Computed values

Compound & Symmetry & Method & Remark & Formation energy [eV per atom] & lab value \\
\hline
orthorhombic Cs2CuTaSe4 & Fddd & r²SCAN+rVV10 & - & -1.2 & - \\
rhombohedral Ca2LaP2 & R-3m & SevenNet-0 (machine-learned potential) & doubtful: it includes the strain energy of another functional's geometry & -1.2 & - \\
BiZr8Te15 & Pm & r2SCAN & - & -1.0 & - \\
cubic LaYPdZn & F-43m & r2SCAN & - & -0.6 & - \\
triclinic Ag2Cu2O2(SeO3) & P-1 & r²SCAN+rVV10 & - & -0.6 & - \\
rhombohedral Ag8SF6 & R-3 & SCAN & doubtful: it includes the strain energy of another functional's geometry & -1.0 & - \\
rhombohedral magnesium hexafluorostannate & R-3 & r2SCAN & - & -3.2 & - \\
FeB-type YPt & - & B3LYP & - & -1.6 & formation enthalpy = -208 kJ/mol (powder, direct synthesis calorimetry at 1473 K) \\